Compound & Symmetry & System & Functional & Remark & Highest zone-center phonon [cm-1] & experiment \\
\hline
CsAg3Se2 & C2/m & - & r2SCAN+rVV10 & without LO-TO splitting & 175 & - \\
B20 PtAl & - & +3.6% uniaxial strain along [111] & MACE-MPA-0 (machine-learned potential) & without LO-TO splitting & 299 & - \\
1T-PtSe2 & P-3m1 & +2.25% shear strain between [11-20] and [0001] & HSE06+D3(BJ) & doubtful: it relaxed to a cell whose proportions differ from the given one's by over 8%; without LO-TO splitting & 242 & - \\
LaZrSbO6 & P-31c & - & r2SCAN & without LO-TO splitting & 675 & - \\
ZrVO4F & C2/m & - & r2SCAN & without LO-TO splitting & 968 & - \\
gamma'-molybdenum monocarbide & - & - & PBEsol & without LO-TO splitting & 713 & - \\
ordered LiBa0.5Ca0.5Sb & P-3m1 & - & HSE06 & without LO-TO splitting & 362 & - \\
YCu4Si2 & I4/mmm & - & PBEsol & without LO-TO splitting & 421 & - \\
CsNaCdSe2 & I-4m2 & - & LDA & without LO-TO splitting & 250 & - \\
Rb2KNiF6 & I4/mmm & - & r2SCAN+U & has imaginary modes; without LO-TO splitting & 631 & - \\
TaZrMn4 & F-43m & - & r2SCAN & doubtful; without LO-TO splitting & 348 & - \\
ScAu5 & P-62m & - & PET-OMat-S (machine-learned potential) & without LO-TO splitting & 179 & - \\
In2Ga5As6Sb & R3m & - & PET-OMat-S (machine-learned potential) & without LO-TO splitting & 251 & - \\
SrAlGeH & P3m1 & +2% biaxial strain in the (10-10) plane & LDA & without LO-TO splitting & 1230 & unstrained SrAlGeH (P3m1): highest zone-centre phonon 1250 cm⁻¹ (powder, infrared and inelastic neutron scattering) \\
SrCa4CdS6 & C2/m & on the lattice of SrCa4CdSe6 & PBEsol & without LO-TO splitting & 231 & - \\
Ca3Fe2W2O12 & Pm & - & r2SCAN+U & has imaginary modes; without LO-TO splitting & 893 & - \\